Simulation summary

| Formula | Space group | Case | Method | Result | experiment |
|---|---|---|---|---|---|
| Nb3WVC5 | R3m | - | r2SCAN meta-GGA | lattice parameter along the a axis 3.115 Å; c-axis lattice parameter 37.90 Å | - |
| SrMg3Ag2 | P6/mmm | - | r2SCAN meta-GGA | lattice parameter along the a axis 6.047 Å; c-axis lattice parameter 4.578 Å; D_calc 4.310 g/cm^3; mean NN distance 2.981 Å | - |
| Y2Ru3RhSi4 | P-4m2 | - | r2SCAN meta-GGA | lattice parameter along the a axis 4.132 Å; c-axis lattice parameter 9.651 Å | - |
| Ca3SiO | Pnma | at p = 1.5 GPa | HSE06 hybrid DFT | lattice parameter along the a axis 6.604 Å; lattice constant b 9.350 Å; c-axis lattice parameter 6.624 Å; D_calc 2.668 g/cm^3; mean NN distance 2.495 Å; shortest bond length from Si to its first coordination sphere 3.089 Å | Ca3SiO (Pnma): a = 6.666, b = 9.426, c = 6.676 Å (diffraction, on the paper's own axes) |
| TaNbO2Br4I2 | Cm | - | r2SCAN+D3(BJ) | lattice parameter along the a axis 14.04 Å; lattice constant b 3.834 Å; c-axis lattice parameter 12.09 Å; D_calc 5.210 g/cm^3; mean NN distance 2.328 Å; angle β between the conventional lattice vectors a and c 120.5 ° | - |
| PbTiO3 | C2/c | Sb substituting for Pb (site 2 of 2), 1 in 8 | DFT (PBEsol) | lattice parameter along the a axis 11.29 Å; lattice constant b 10.37 Å; c-axis lattice parameter 5.980 Å; average distance from the impurity site to the 4 nearest atoms 2.100 Å; per-atom volume change ΔV/V0 -0.802 % | - |
| InGaBP3 | P3m1 | - | HSE06 hybrid DFT | lattice parameter along the a axis 3.742 Å; c-axis lattice parameter 9.387 Å; D_calc 4.205 g/cm^3; mean NN distance 2.202 Å; shortest bond length from In to its first coordination sphere 2.436 Å; longest In bond length in the first coordination shell 2.510 Å | - |
| In4GaPAs4 | Cm | Sb substituting for As (site 4 of 4), 8.33% Sb | r2SCAN meta-GGA | lattice parameter along the a axis 14.06 Å; lattice constant b 4.244 Å; c-axis lattice parameter 10.42 Å; average distance from the impurity site to the 4 nearest atoms 2.739 Å; per-atom volume change ΔV/V0 1.466 % | - |
| Ag2CdGeTe2Se2 | C2 | (100) plane strained biaxially by -0.75% | r2SCAN meta-GGA | lattice parameter along the a axis 13.87 Å; lattice constant b 6.088 Å; c-axis lattice parameter 6.061 Å; D_calc 5.820 g/cm^3; mean NN distance 2.546 Å; shortest bond length from Ag to its first coordination sphere 2.629 Å | - |
| ZrTiIr | C2/m | Hf substituting for Zr, 1 in 12 | r2SCAN meta-GGA | lattice parameter along the a axis 8.978 Å; lattice constant b 5.370 Å; c-axis lattice parameter 5.506 Å; average distance from the impurity site to the 16 nearest atoms 3.136 Å; per-atom volume change ΔV/V0 -0.159 % | - |
| RbSc5Te8 | C2/m | - | r2SCAN meta-GGA | lattice parameter along the a axis 21.53 Å; lattice constant b 4.185 Å; c-axis lattice parameter 10.35 Å; D_calc 4.899 g/cm^3; mean NN distance 2.964 Å; angle β between the conventional lattice vectors a and c 104.5 ° | a = 21.306, b = 4.139, c = 10.22 Å (on the paper's own axes) |
| Bi2I4O13 | P212121 | - | PBE+D3 | lattice parameter along the a axis 5.729 Å; lattice constant b 12.396 Å; c-axis lattice parameter 16.985 Å | a = 5.683, b = 12.394, c = 16.849 Å (163 K, diffraction, on the paper's own axes) |
| Cs2CaCl2I2 | I4/mmm | bromine-for-iodine substitution, site fraction 1/10 | r2SCAN meta-GGA | lattice parameter along the a axis 5.476 Å; c-axis lattice parameter 19.08 Å; mean nearest-neighbor distance dNN of the dopant site 2.875 Å; per-atom volume change ΔV/V0 -0.685 % | - |
| YCuZn | P31m | - | r2SCAN meta-GGA | lattice parameter along the a axis 7.029 Å; c-axis lattice parameter 3.900 Å | - |
| LaRu2In2B | P4/mmm | - | r2SCAN meta-GGA | lattice parameter along the a axis 4.307 Å; c-axis lattice parameter 6.057 Å | - |
| MgHfNiCu | F-43m | - | r2SCAN meta-GGA | lattice parameter along the a axis 6.227 Å; D_calc 8.941 g/cm^3; mean NN distance 2.696 Å; min. internuclear distance 2.696 Å | - |